* SrMnRhO6 [No. 149], at 300 K: r²SCAN lattice contribution to the thermal conductivity 6.4 W/m·K, isotopically pure κ_ph 6.4 W/m·K, lattice thermal conductivity of a polycrystal with 100 nm grains 4.9 W/m·K, thermal diffusivity α (lattice only) 2.7 mm²/s, constant-volume heat capacity 2.39 MJ/(m³ K), heat-capacity-weighted mean anharmonic linewidth relative to frequency (%) 1.4
* CaMn2O4 [P21/m]: r²SCAN+U volume 12.4 Å³ per atom; vs measured: CaMn2O4 (Pbcm): volume 10.82 Å³/atom (20 K, diffraction)